The element phosphorus has a first ionisation energy of 10.49 eV.

Tables give the first ionisation energy of sulfur as 10.36 eV.

The measured first ionisation energy of chlorine is 12.97 eV.

The first ionisation energy of argon is 15.76 eV.

For potassium, the first ionisation energy is 4.34 eV.

The measured first ionisation energy of calcium is 6.11 eV.

The first ionisation energy of scandium is 6.56 eV.

In the gas phase, titanium has a first ionisation energy of 6.83 eV as a free atom.

For vanadium, the first ionisation energy is 6.75 eV.

For chromium, the first ionisation energy is 6.77 eV.